r²SCAN+U run on CaMnAmTiO6 [Pc] finished: onset of opposite-spin states below the top of the valence band = 0.40 eV, opposite-spin CBM relative to the overall CBM = 0.32 eV
HSE06 + spin-orbit coupling run on Ba2Mg(BO3)2 [R-3m], holes finished: maximum S²σ/τ at 300 K = 6.4 ×10¹⁰ W/(m K² s), maximum S²σ/τ at 600 K = 15 ×10¹⁰ W/(m K² s), maximum S²σ/τ at 900 K = 26 ×10¹⁰ W/(m K² s)
DFT-r2SCAN run on La₂Pd₂O₅ [P4₂/m] finished: La root mean square displacement (1D RMSD) at 298 K = 0.070 Å, Pd root mean square displacement (1D RMSD) at 298 K = 0.063 Å, O root mean square displacement (1D RMSD) at 298 K = 0.078 Å
DFT-r2SCAN run on mercury tungstate [C2/c] finished: bulk modulus B = 80 GPa; vs measured: bulk modulus = 72.7 GPa (powder, high-pressure X-ray diffraction to 16 GPa)
rVV10 run on C₇H₇ClN₂O [P-1] finished: volume = 9.9 Å3/atom
r²SCAN+rVV10 run on C₁₃H₂₁NO₂ [P-1] finished: Pugh's ratio B/G = 2.04, longitudinal sound velocity = 4.02 km s⁻¹, transverse acoustic velocity = 2.19 km s⁻¹, mean acoustic wave velocity = 2.44 km s⁻¹, Debye temperature (ΘD) = 362 K, κph,min = 1.2 W m-1 K-1
DFT-HSE06 run on AgCuAl₂O₄ [P-6m2], antisite Al on the Cu sublattice (AlCu) (remark: further charges may be stable) finished: (2+/+) level relative to the valence band maximum = 0.93 eV, (2+/+) level's depth below the conduction band minimum = 1.41 eV, (+/0) level relative to the valence band maximum = 1.67 eV, (+/0) level's depth below the conduction band minimum = 0.67 eV
DFT-r2SCAN run on La₇Rh₁₇P₁₂ [C2/m] finished: formation energy = -1.21 eV per atom
DFT-r2SCAN run on Ca₆Zn₂N [Fm-3m] finished: absorption cross section per unit volume of a small sphere in water from 400 to 700 nm = 36 μm²/μm³, absorption cross section per unit volume of a small sphere in water from 700 to 1350 nm = 12 μm²/μm³
DFT-r2SCAN run on HfNiCuSi₂ (001) [I-4m2], terminated by a half layer of Si, with NiCu beneath finished: electron work function = 4.81 eV
DFT-r2SCAN run on Hf3ZrN [Immm] finished: ε″ (interband, 0.5 eV) = 66, ε″ (interband, 0.75 eV) = 55, ε″ (interband, 1 eV) = 41, ε″ (interband, 1.25 eV) = 28, ε″ (interband, 1.5 eV) = 22, ε″ (interband, 2 eV) = 18
DFT (LDA) run on Ba₂SH₂ [I4/mmm] finished: strong-absorption edge at α = 10 × 10⁴ cm⁻¹ = 3.012 eV, reflectivity at 589 nm = 19.74 %, refractive index at 589 nm = 2.599, optical extinction coefficient at a wavelength of 589 nm = 0.005, refractive index at 193 nm = 1.525, optical extinction coefficient at a wavelength of 193 nm = 1.582
DFT-r2SCAN run on LaRhHg [P-62m] finished: ρ_calc = 10.69 g/cm^3, signed distance to the hull of all other phases (positive above) = 20 meV per atom, cohesive energy Ec = 3.95 eV per atom, Fermi-level density of states = 0.54 per eV per atom
DFT-r2SCAN run on Sr₂Mg₂In₃ [Cmcm] finished: elastic tensor component C11 = 48.9 GPa, elastic tensor component C12 = 26.7 GPa, elastic tensor component C13 = 28.3 GPa, elastic tensor component C22 = 73.5 GPa, elastic tensor component C23 = 16.2 GPa, elastic tensor component C33 = 62.1 GPa
r²SCAN + spin-orbit coupling run on Pd5GaAs [P4/mmm] (remark: The undoped crystal's own electrons and holes change the coefficient by 10 μV/K or more up to 10²⁰ per cm³ at 300 K, up to 10²¹ at 600 K and up to 10²¹ at 900 K, and the second set's often at heavier doping and lower temperature too. Those values hang on the overlap, and on giving electrons and holes the same relaxation time. r2SCAN can close a real gap) finished: intrinsic Seebeck coefficient at 300 K = 3 μV/K, intrinsic Seebeck coefficient at 600 K = 6 μV/K, intrinsic Seebeck coefficient at 900 K = 9 μV/K
r²SCAN+rVV10 run on Rb₂CdU₂Se₆ [C2/m] finished: magnitude of ms(U) with SOC = 1.89 μ_B, total spin magnetic moment with spin-orbit coupling = 3.78 μB per formula unit